Calculated properties

Crystal & Space group & System & Method & Remark & Result & experiment \\
\hline
K2LaUS4 & No. 10 & - & r2SCAN+rVV10 & - & magnetisation 0.16 T & - \\
wurtzite LiBr & - & - & PBEsol & - & volume 25 Å³ per atom & LiBr (Fm-3m): volume = 20.81 Å³/atom (diffraction) \\
ScGa3C3 & P63/mmc & - & HSE12s & - & electron effective mass 0.45 electron masses & - \\
CdC2O4·3H2O & No. 2 & - & r2SCAN+rVV10 and r2SCAN & - & strongest infrared line 3253 cm-1; strongest infrared line's intensity 3778 km/mol; total infrared intensity 13029 km/mol; highest polar longitudinal frequency 3674 cm-1 & - \\
Cu3Au-type PtCu3 & - & - & optB86b-vdW & - & formation energy -0.1 eV per atom & formation enthalpy = -43.19 kJ/mol (powder, direct synthesis calorimetry) \\
Mg2SnGeP4 & I-4 & V on Sn's site & r2SCAN with HSE06 band edges & - & emission width at 300 K (hole capture at charge -1) 0.23 eV & - \\
CaHf(BO3)2 & No. 148 & hole transport & HSE06 + SOC & - & Seebeck coefficient at 300 K (doping 1e+18 per cm³) 699 μV/K; Seebeck coefficient at 300 K (doping 1e+19 per cm³) 501 μV/K; Seebeck coefficient at 300 K (doping 1e+20 per cm³) 307 μV/K; Seebeck coefficient at 300 K (doping 1e+21 per cm³) 139 μV/K & - \\
NaPb2Fe2N3 & No. 15 & - & PET-OMat-S (machine-learned potential) & - & volume 20 Å³ per atom & - \\
AgCu2NbSe4 & No. 111 & V_Se & r2SCAN+rVV10 with HSE06 band edges & further charges may be stable & emission width at 300 K (electron capture at charge +1) 0.44 eV & - \\
Al2GeO & I-42d & electrons & HSE06 + SOC & - & highest power factor over relaxation time (300 K) 2.5 ×10¹⁰ W/(m K² s); highest power factor over relaxation time (600 K) 7.6 ×10¹⁰ W/(m K² s); highest power factor over relaxation time (900 K) 15 ×10¹⁰ W/(m K² s) & - \\
Mg3Nb6O11 & P-3m1 & - & HSE06 + SOC & - & undoped Seebeck coefficient (a, 600 K) -86 μV/K; undoped Seebeck coefficient (a, 900 K) -32 μV/K; undoped Seebeck coefficient (c, 600 K) -779 μV/K; undoped Seebeck coefficient (c, 900 K) -578 μV/K & - \\
Rb3KU2Te6 & No. 12 & - & r2SCAN+rVV10 & - & theoretical band gap 0.5 eV & - \\
In3Al2N3P2 & No. 8 & Pb_In (site 2 of 3), on 1 of 9 sublattice sites & HSE06 & doubtful: it includes the strain energy of another functional's geometry & substitution energy 2.2 eV & - \\
CaYCo2Ge2 & No. 164 & - & r²SCAN & doubtful: it relaxed to a cell whose proportions differ from the given one's by over 8%; without LO-TO splitting & highest zone-center phonon 278 cm⁻¹ & - \\
HgAs2 & No. 12 & - & r2SCAN+rVV10 & - & states at Fermi level with spin-orbit coupling 0.11 per eV per atom & - \\
amorphous SbTeSe (atomic ratio Sb:Te:Se = 38:46:16) & - & - & r2SCAN with HSE06's shift & a learned potential made the glass & refractive index at 1550 nm 4.602 & - \\
BaSrHf2O6 & No. 146 & - & SevenNet-l3i5 (machine-learned potential) & - & transverse speed of sound in a polycrystal 2.577 km/s; elastic Debye temperature 342.4 K & - \\
Sr2NiGe & No. 160 & - & r2SCAN+rVV10 & - & formation energy -0.4 eV per atom & - \\
LaBiO4 & I41/a & holes & r2SCAN + SOC & - & highest power factor over relaxation time (300 K) 18 ×10¹⁰ W/(m K² s); highest power factor over relaxation time (600 K) 19 ×10¹⁰ W/(m K² s); highest power factor over relaxation time (900 K) 19 ×10¹⁰ W/(m K² s) & - \\
Sr3GeH2 & No. 63 & - & r2SCAN+rVV10 & - & volume 25 Å³ per atom & - \\
Ti4Mn3Fe & P4/mmm & +3% biaxial strain in the (100) plane, other dimensions held & PET-OMat-S (machine-learned potential) & - & energy relative to the unstrained cell 25.61 meV/atom; mean in-plane stress, positive in tension 9.646 GPa & - \\
Ra2VS4 & No. 11 & - & r2SCAN+rVV10 & - & distance to the next valence band of its spin 0.00 eV & - \\
Fe5Ni3B4 & Amm2 & - & optPBE-vdW & - & theoretical band gap 0.0 eV & - \\
CdZn4Se5 & No. 119 & V_Zn, 4e site, x = 0, y = 0, z = 0.39, in the growth limit that most favours the defect & r2SCAN with HSE06 band edges & further charges may be stable & formation energy with Fermi level at valence band top (charge +3) 1.86 eV; formation energy with Fermi level at valence band top (charge +2) 1.62 eV; formation energy with Fermi level at valence band top (charge 0) 2.23 eV; formation energy with Fermi level at valence band top (charge -1) 2.39 eV; formation energy with Fermi level at valence band top (charge -2) 3.32 eV & - \\
Ba3GaO4F & No. 140 & - & r²SCAN & - & bulk over shear modulus 2.10; longitudinal sound speed 4.72 km/s; transverse sound speed 2.55 km/s; mean sound speed 2.85 km/s; Debye temperature 329 K; minimum lattice thermal conductivity 0.83 W/(m K) & - \\
PdAgCuO4 & Imma & -0.5% biaxial strain in the (001) plane & r²SCAN & - & longest distance from Cu to its first shell of neighbours 1.912 Å; strain normal to the (001) plane 0.636 % & - \\
CaGa4Al & No. 191 & - & r²SCAN & - & plasma frequency 7.57 eV; rms Fermi velocity 11.2 ×10⁵ m/s; resistivity times mean free path 10.2 ×10⁻¹⁶ Ω m²; lowest plasma frequency 5.12 eV; highest plasma frequency 8.54 eV; resistivity times mean free path along best axis 8.43 ×10⁻¹⁶ Ω m² & - \\
Hf3ZrSb2As2 & No. 156 & - & r²SCAN & - & bulk modulus 119 GPa & - \\
Ti6VSb2 & No. 189 & 121Sb Mössbauer effect & r²SCAN & - & isomer shift against InSb (Sb) 2.02 mm/s; quadrupole coupling (Sb) -2.55 mm/s; field gradient Vzz (Sb) 5.83 ×10²¹ V/m²; field gradient's asymmetry (Sb) 0.00 & - \\
LiCu2TaS4 & P-42m & - & PBEsol & - & volume 22 Å³ per atom & - \\
NiRhP & No. 129 & n-type conduction & r2SCAN + SOC & The undoped crystal's own electrons and holes change the coefficient by 10 μV/K or more up to 10²¹ per cm³ at 300 K, up to 10²¹ at 600 K and up to 10²¹ at 900 K, and the second set's often at heavier doping and lower temperature too. Those values hang on the overlap, and on giving electrons and holes the same relaxation time. r2SCAN can close a real gap & Seebeck coefficient at 600 K (doping 1e+18 per cm³) -11 μV/K; Seebeck coefficient at 600 K (doping 1e+19 per cm³) -11 μV/K; Seebeck coefficient at 600 K (doping 1e+20 per cm³) -11 μV/K; Seebeck coefficient at 600 K (doping 1e+21 per cm³) -11 μV/K & - \\
Cs2Cu2Br5 & No. 12 & - & r2SCAN+rVV10 & - & magnetic moment 0.0 μB per atom & - \\